Simulation summary

| Formula | Symmetry | Case | Functional | Coefficient of the T-linear term in the electronic heat capacity [mJ/(mol K²)] | lab value |
|---|---|---|---|---|---|
| RhGe2 | Fm-3m | - | PBEsol+DMFT | 2.973 | - |
| tetragonal MoGe2 | - | - | PBEsol+DMFT | 1.314 | - |
| W7Ni | Im-3m | - | PBEsol+DMFT | 10.680 | - |
| Nb2GaAl3 | R-3m | - | PBEsol+DMFT | 8.646 | - |
| D0a NbNi3 | - | - | PBEsol+DMFT | 7.720 | - |
| Ba2Mo2NO5 | P4/mmm | - | PBEsol+DMFT | 9.61 | - |
| Ni2Cu3 | R-3m | - | PBEsol+DMFT | 14.820 | - |
| MgLa2Co2 | Cmmm | - | PBEsol+DMFT | 20.255 | - |
| V4AuAsN2 | P-6m2 | - | PBEsol+DMFT | 18.392 | - |
| Co4PtNi4 | I4/mmm | -1.2% uniaxial strain along [100] | PBEsol+DMFT | 209.70 | - |
| La3LuCo4Sn2 | Amm2 | - | PBEsol+DMFT | 33.66 | - |
| Co2NiCu2 | C2/m | -1% uniaxial strain along [010] | PBEsol+DMFT | 81.90 | - |
| NbP2 | C2/m | +3.6% uniaxial strain along [010], other dimensions held | PBEsol+DMFT | 0.555 | - |
| TiIrGa5 | P4/mmm | - | PBEsol+DMFT | 8.694 | - |
| TiNbWAl | F-43m | (110) surface, 4.5 Å film | PBEsol+DMFT | 13.600 | - |
| CoCu4 | R-3m | - | PBEsol+DMFT | 30.455 | - |
| Sc8Co6GaGe | I4/mmm | - | PBEsol+DMFT | 37.66 | - |
| D019 Ni3In | - | at 16 GPa | PBEsol+DMFT | 23.120 | Ni3In (P63/mmc): Sommerfeld coefficient 51.6 mJ/(mol K²) (with the phonons' share taken from Ni₃Sn, at a low temperature, from the heat capacity, on a sintered polycrystal) |
| Rh5Ni | P4/mmm | - | PBEsol+DMFT | 27.552 | - |
| LaLuCo2Si2 | Imma | +1.2% uniaxial strain along [100] | PBEsol+DMFT | 7.836 | - |
| Zr8OsRu | P-1 | -1.6% uniaxial strain along [001] | PBEsol+DMFT | 27.49 | - |
| HfZrMoS6 | P-31m | - | PBEsol+DMFT | 12.087 | - |
| Zr2RuIn | P4/mmm | on the lattice of Zr2FeIn | PBEsol+DMFT | 7.952 | - |
| Y2TiAl9 | P-3m1 | - | PBEsol+DMFT | 10.18 | - |
| TiZrTa2N4 | Pmm2 | - | PBEsol+DMFT | 6.448 | - |
| Co2Au10In3Sn | Cm | - | PBEsol+DMFT | 51.44 | - |
| LaTiRh2Zn | I-4m2 | - | PBEsol+DMFT | 7.720 | - |
| MoGaB4 | Immm | - | PBEsol+DMFT | 5.874 | - |
| Ni2B | I4/mcm | at 8 GPa | PBEsol+DMFT | 5.310 | - |
| Ti5Co7 | P-3m1 | - | PBEsol+DMFT | 61.43 | - |
| 1T-VSe2 | P-3m1 | - | PBEsol+DMFT | 12.462 | - |
| TiNi2Al3 | P-3m1 | - | PBEsol+DMFT | 9.240 | - |